Computed values

Crystal & Space group & System & Functional & Remark & Result & lab value \\
\hline
CoNb & R-3m, rhombohedral & - & r²SCAN & - & ΔHf -0.07 eV atom⁻¹ & - \\
YBS3 & P21/c & - & r²SCAN & - & square root of the per-axis mean-square displacement (MSD) of Y at 298 K 0.093 Å; square root of the per-axis mean-square displacement (MSD) of B at 298 K 0.093 Å; square root of the per-axis mean-square displacement (MSD) of S at 298 K 0.096 Å & - \\
Al5InSb6 & P3m1, trigonal & - & DFT-LDA & doubtful: it includes the strain energy of another functional's geometry & ΔHf -0.11 eV atom⁻¹ & - \\
PdRu3Y4 & P4/mmm, tetragonal & - & r²SCAN & - & imaginary dielectric function ε2 (interband only) at 3 eV 9.9; imaginary dielectric function ε2 (interband only) at 5 eV 9.4 & - \\
2H-molybdenum disulphide & - & - & r2SCAN+rVV10 & - & E_exfol 22.8 meV/Å^2; exfoliation energy E_exf (dispersion term omitted) 3.58 meV/Å^2 & - \\
CsGeS5Ta & P-1, triclinic & electrons as charge carriers & HSE06 with spin–orbit coupling & - & thermopower at 900 K for a doping level of 1e+18 cm⁻³ -640 μV K⁻¹; thermopower at 900 K for a doping level of 1e+19 cm⁻³ -442 μV K⁻¹; thermopower at 900 K for a doping level of 1e+20 cm⁻³ -245 μV K⁻¹; thermopower at 900 K for a doping level of 1e+21 cm⁻³ -56 μV K⁻¹ & - \\
O12P3TiV & R3c, rhombohedral & - & HSE & - & calculated direct gap Eg^dir 2.65 eV; calculated energy gap including spin-orbit interaction 2.62 eV & - \\
ScTaO4(11-1) (P2/c) grown on K2PaF7(001) (C2/c) & - & - & r2SCAN+rVV10 with HSE06 band edges & - & valence band offset of ScTaO4 with respect to K2PaF7 1.80 eV; conduction band offset of ScTaO4 with respect to K2PaF7 1.67 eV & - \\
IrMn4V5 & P4/mmm, tetragonal & - & r²SCAN & - & ρλ along the worst axis 13.6 ×10⁻¹⁶ Ω m²; spin polarization of the current -66 % & - \\
HfZn3 & Pm-3m, cubic & - & r²SCAN & metallic, and in good metals electrons carry most of the heat & ratio of bulk modulus to shear modulus 2.79; longitudinal sound velocity 4.14 km s⁻¹; transverse sound velocity 2.04 km s⁻¹; average sound velocity 2.29 km s⁻¹; ΘD 271 K; minimum phonon thermal conductivity 0.72 W m-1 K-1 & - \\
Ag5Ba16Pt3 & Cm, monoclinic & - & r²SCAN & - & electronic density of states N(EF) with SO coupling 0.66 per eV per atom & - \\
BaPaSe4Tl2 & P2/m, monoclinic & - & r2SCAN+rVV10 & - & ΔHf -1.35 eV atom⁻¹ & - \\
gamma-magnesium orthogermanate & - & under uniaxial strain of -1.5% in the [001] direction & vdW-DF2 & without LO-TO splitting & highest optical phonon frequency at Γ 686 cm⁻¹ & unstrained Mg2GeO4 (Fd-3m): highest zone-centre phonon 777 cm⁻¹ (powder, Raman) \\
Ag3AuBa2 & Fmmm, orthorhombic & - & r²SCAN & - & CIELAB lightness L* 78; a* (CIELAB colour) 1; CIE b* 3; CIE 1976 a,b chroma 3 & - \\
AgGd2RbS4 & Cmcm, orthorhombic & - & r2SCAN+rVV10 & - & me* along a 0.45 m_0; effective mass of electrons along the crystallographic b axis 1.4 m_0; electron effective mass along c 11 m_0 & - \\
B2Ir3Lu & P6/mmm, hexagonal & p-type carriers & r2SCAN with spin–orbit coupling & The undoped crystal's own electrons and holes change the coefficient by 10 μV/K or more up to 10²¹ per cm³ at 300 K, up to 10²¹ at 600 K and up to 10²¹ at 900 K, and the second set's often at heavier doping and lower temperature too. Those values, of which some even have their sign reversed, hang on the overlap, and on giving electrons and holes the same relaxation time. r2SCAN can close a real gap & thermopower at 600 K for a doping level of 1e+18 cm⁻³ -21 μV K⁻¹; thermopower at 600 K for a doping level of 1e+19 cm⁻³ -21 μV K⁻¹; thermopower at 600 K for a doping level of 1e+20 cm⁻³ -21 μV K⁻¹; thermopower at 600 K for a doping level of 1e+21 cm⁻³ -20 μV K⁻¹ & - \\
GaMg2N4P & Pmn21, orthorhombic & silicon atom occupying a gallium lattice site (Si(Ga)) & DD-RSH-CAM & further charges may be stable & charge-state transition level (+/-) referenced to the VBM 4.01 eV; charge-state transition level (+/-) under the CBM 0.90 eV & - \\
AgLa2Mg6 & C2/m, monoclinic & - & r²SCAN & - & second-order elastic constant C46 9.6 GPa & - \\
ordered Cd0.5Zn0.5S & P-4m2, tetragonal & (112) surface, S termination above CdZn & r²SCAN & - & surface energy per unit area 0.48 J/m^2 & - \\
Al2O5Si & Pnnm, orthorhombic & - & HSE & - & volume per atom 10.7 Å3/atom & volume 10.69 Å³/atom (diffraction) \\
AlCo4Ta3 & P4/mmm, tetragonal & - & MS0 & - & ΔHf -0.33 eV atom⁻¹ & - \\
Fe2Te & C2/m & - & PET-OMat-S (machine-learned potential) & without LO-TO splitting & highest optical phonon frequency at Γ 273 cm⁻¹ & - \\
MgPb4S5 & R-3m, rhombohedral & pressure: 1 GPa & HSE & - & lowest Γ-point phonon frequency excluding acoustic modes (imaginary reported as negative) 33.57 cm⁻¹ & - \\
CoGaMgO4 & P4122, tetragonal & - & r2SCAN+U & - & average on-site harmonic force constant for magnesium 221 N/m; average on-site harmonic force constant for cobalt 500 N/m; average on-site harmonic force constant for gallium 331 N/m; average on-site harmonic force constant for oxygen 272 N/m & - \\
Al2LaPd3 & P6/mmm, hexagonal & - & r²SCAN & - & zz component of the La electric-field-gradient tensor in its principal axis system 4.11 ×10²¹ V/m²; quadrupole asymmetry parameter for lanthanum 0.00; magnitude of the La quadrupole coupling constant 20.5 MHz; highest pure quadrupole resonance frequency of lanthanum 4.38 MHz; zz component of the Pd electric-field-gradient tensor in its principal axis system -4.15 ×10²¹ V/m²; quadrupole asymmetry parameter for palladium 0.30 & - \\
BiGaO6Te & P312, trigonal & silicon atom occupying a gallium lattice site (Si(Ga)), at the allowed chemical potentials that minimize its formation energy & r2SCAN with HSE06 band edges & - & energy of formation for net charge +1 with the electron chemical potential at the VBM -0.84 eV & - \\
GaIrPdZr & F-43m, cubic & - & r²SCAN & - & electronic DOS at the Fermi energy 0.50 per eV per atom & - \\
BiSe2SiY4 & P2/m, monoclinic & - & r2SCAN+rVV10 & - & electronic DOS at the Fermi energy 0.25 per eV per atom & - \\
Rh2Ta5V & P-4m2, tetragonal & - & r²SCAN & - & electronic density of states N(EF) with SO coupling 0.43 per eV per atom; cohesive energy including spin-orbit coupling 6.93 eV atom⁻¹ & - \\
MgTe (magnesium telluride) & P63/mmc, hexagonal & - & r2SCAN+rVV10 & - & average Bader volume per Mg atom 6.7 Å^3; average Bader volume per Te atom 45.3 Å^3 & - \\
Ir3Ni2Sr & P6/mmm, hexagonal & (20-21) surface, spin-paired calculation & r²SCAN & - & work function φ 3.92 eV & - \\
Sb2Sn2Te5 & P-3m1, trigonal & - & HSE & - & calculated single-layer band gap 0.71 eV & - \\